formula & symmetry & case & experiment & theory & remark & result \\
\hline
AuBaSeTe₂Y & No. 63 & - & - & r2SCAN+rVV10 & has imaginary modes & largest imaginary phonon frequency -24 cm⁻¹; phonon cutoff frequency 190 cm⁻¹; zone-center wavenumber νLO of the highest longitudinal mode 190 cm⁻¹ \\
CaCdGe & No. 129 & - & - & PET-OMat-S (machine-learned potential) & - & lowest zone-center optical phonon frequency (negative if imaginary) 77.98 cm⁻¹ \\
As₃Ca₂Ge₂P & No. 5 & - & - & r²SCAN & - & mass per unit volume 3.99 g/cc; energy above the convex hull of competing phases 111 meV per atom; cohesive energy 3.60 eV atom⁻¹ \\
hexagonal BaNiO₃(101̄0) with a rhombohedral Sr₃V₂O₈(0001) overlayer & - & - & - & r2SCAN+rVV10 & - & ideal work of separation (W_sep) 1.14 J/m2; smallest cross-interface atomic separation 2.55 Å; interface dipole barrier 0.154 eV \\
SrCu2Sb2 & P4/nmm & - & - & r²SCAN & - & mass per unit volume 6.79 g/cc \\
AsBiSb₂Y₄ & No. 65 & (001) biaxial strain, ε = -3.6% & - & OFR2 & - & electronic DOS in a window of about ±0.2 eV centered on the Fermi energy 0.142 states/eV per atom; energy relative to the unstrained structure 34.38 meV per atom; mean in-plane normal stress in the tension-positive convention -5.538 GPa \\
cubic InAs(111)A deposited on rhombohedral Al₂O₃(0001) & - & - & - & r2SCAN+rVV10 with HSE06 band edges & - & Ev(InAs) - Ev(Al₂O₃) 4.16 eV; Ec(InAs) - Ec(Al₂O₃) -3.74 eV \\
SeP2O6F2 & P-3 & - & - & SevenNet-l3i5+D3(BJ) (machine-learned potential) & without LO-TO splitting & highest phonon wavenumber at q = 0 (without LO–TO splitting) 1005 cm⁻¹ \\
RbTbTe₄ & No. 125 & - & - & r2SCAN+rVV10 & - & volume per atom 35.1 A^3/atom \\
tetragonal GeO₂ & - & vacancy–gallium complex (V_O–Ga_Ge) & - & HSE06 & - & metastable (0/+) donor level above the valence band 3.18 eV; metastable (0/+) donor level below the conduction band 0.56 eV; metastable (-/0) acceptor level above the valence band 2.81 eV; metastable (-/0) acceptor level below the conduction band 0.93 eV \\
HfN₂Ta & No. 194 & - & - & optPBE-vdW & - & formation energy per atom -1.44 eV atom⁻¹ \\
gray tin (Sn) & - & +0.8% [001] uniaxial strain & unstrained Sn (Fd-3m): volume = 34.19 Å³/atom (diffraction) & r²SCAN & - & volume per atom 35.5 A^3/atom \\
HoN₄SmY₂ & No. 10 & - & - & r²SCAN & - & ΔE(VB1–VB2) 0.00 eV \\
α-Bi₂Mo₃O₁₂ & - & - & - & r²SCAN & - & distance between the nearest molybdenum and oxygen atoms 1.70 Å; distance between the nearest bismuth and oxygen atoms 2.17 Å \\
NPt₆Zn₂ & No. 225 & with the lattice vectors of Ni₆Zn₂N & - & HSE06 & - & theoretical electronic band gap 0.00 eV \\
Lu₂STe & No. 160 & - & - & PET-OMat-S (machine-learned potential) & without LO-TO splitting & highest phonon wavenumber at q = 0 (without LO–TO splitting) 294 cm⁻¹ \\